Calculated properties

We ran DFT-PBEsol on rock-salt strontia [Fm-3m, No. 225] ((111) plane strained biaxially by -0.5%) and found that its hole mass (harmonic mean over directions) is 0.799 m_e, its energy relative to the unstrained cell is 0.563 meV/atom and its mean in-plane stress, positive in tension is -0.928 GPa.
When VHTe2 [P63/mmc] is calculated with DFT-HSE06, the calculated least direct gap is 1.76 eV.
When W2Nb [I4/mmm] is calculated with DFT-PBEsol, the density is 15.72 g/cm³, the mean distance to the nearest neighbour is 2.744 Å, the lattice constant a is 3.182 Å, the lattice constant c is 9.605 Å and the mean distance from the Nb site to its 8 nearest neighbours is 2.780 Å.
When Li2Si5O11 [C2, No. 5] is calculated with DFT-r2SCAN, the density is 2.24 g/cm³, the energy above competing phases is 19 meV/atom and the cohesive energy is 6.12 eV/atom.
We ran DFT-PBE on intermetallic ZrTi3Ni4Sn4 [P-43m, No. 215] and found that its elastic Debye temperature is 391.2 K.
We ran HSE06@PBE on zinc-blende GaAs [F-43m] (-1.5% biaxial strain in the (111) plane) and found that its calculated band gap is 1.24 eV. In the lab, unstrained GaAs (F-43m) shows a band gap of 1.43 eV (bulk).
When intermetallic PrPd2In [P6_3/mmc, No. 194] is calculated with r²SCAN+rVV10, the density is 9.16 g/cm³, the energy above competing phases is -18 meV/atom and the states at Fermi level is 0.51 per eV per atom.
When Zr6Ti4Sb7 [P-31m] is calculated with DFT-r2SCAN, the density is 7.39 g/cm³, the energy above competing phases is 26 meV/atom, the cohesive energy is 4.88 eV/atom and the states at Fermi level is 0.65 per eV per atom.
When CaZn2P2 [P-3m1] is calculated with DFT-PBE, the electron effective mass is 0.33 m_e.
When the sodium lead iodide Na2PbI4 [I4/mmm, No. 139] is calculated with an optimally tuned hybrid with spin-orbit coupling, the calculated band gap is 2.16 eV.
When the cesium copper iodide CsCuI4 [Cm, No. 8] is calculated with r²SCAN+rVV10, from the optical spectrum, the plasma energy of the free electrons is 3.67 eV.
When the rubidium copper iodide RbCu2I3 [Cmcm, No. 63] is calculated with r²SCAN+rVV10, the density is 4.93 g/cm³, the energy above competing phases is 65 meV/atom and the cohesive energy is 2.88 eV/atom.
We ran DFT-r2SCAN on vacancy-ordered double perovskite rubidium hexachloroplatinate(IV) and found that its volume is 27.5 Å³/atom. In experiments on it, the volume is 26.81 Å³/atom (diffraction).
We ran r²SCAN+rVV10 on Rb2KVCl5 [P4/mmm] and found that its density is 2.78 g/cm³, its energy above competing phases is 34 meV/atom and its cohesive energy is 3.68 eV/atom.
When LaCd2 [P6/mmm] is calculated with DFT-r2SCAN, the volume is 26.8 Å³/atom.
We ran DFT-r2SCAN on the potassium osmium oxide KOs2O6 [P4/mmm, No. 123] (remark: the magnetic order is undecided) and found that its magnetic moment is 0.00 μB/atom.
When the scandium silver selenide ScAgSe2 [P-3m1, No. 164] is calculated with PET-OMAD-S (machine-learned potential), the mean lattice thermal conductivity at 300 K is 1.000 W/(m K), the lattice thermal conductivity across the c axis at 300 K is 1.150 W/(m K), the lattice thermal conductivity along the c axis at 300 K is 0.700 W/(m K) and the mean lattice thermal conductivity at 300 K with a single isotope of each element is 1.002 W/(m K).
We ran DFT (LDA) on LISe [R-3m, No. 166] and found that its calculated smallest direct gap is 0.933 eV. Experiment gives LiInSe2 (orthorhombic, Pna21) a band gap of 2.86 eV (direct).
We ran DFT-HSE06 on Te7O12F4 [C2] and found that its calculated band gap is 4.37 eV.
We ran VASP (PBEsol with hybrid band edges) on MoTe2 with 10^15.7 titanium dopant atoms per cubic centimetre, synthesized at 675 °C with the anion share set to 1 and found that its log10 of the solubility per cm³ is 19.03 and its supersaturation is -0.765 eV.
When Ba2CoSbO6 [C2/c] (pH: 7) is calculated with a Pourbaix diagram (r²SCAN+U, with tabulated energies of ions and oxides), the driving force to decompose in water at pH 7 and 1.23 V is 0.27 eV per atom, the share of its atoms other than O and H that dissolve or leave as gas at pH 7 and 1.23 V is 50 % and the volume of the solids with oxygen that it turns into at pH 7 and 1.23 V, over its own is 0.5.
We ran PET-OMat, quasi-harmonic to first order (on a structure that the potential relaxed and DFT didn't) on Mn5O8(OH)2 [Cm] and found that its mean linear thermal expansion at 300 K by a learned potential is 8.5 10⁻⁶/K, its mean linear thermal expansion from 300 to 1000 K by a learned potential is 10.5 10⁻⁶/K and its mean Grüneisen parameter at 300 K by a learned potential is 1.12.
We ran PET-OMAD-S (machine-learned potential) on the zirconium titanium carbide ZrTi3C4 [Pm-3m, No. 221] and found that its bulk modulus is 228 GPa.
When ZrGeAs [P4/nmm, No. 129] is calculated with DFT-PBEsol, the volume is 18.4 Å³/atom.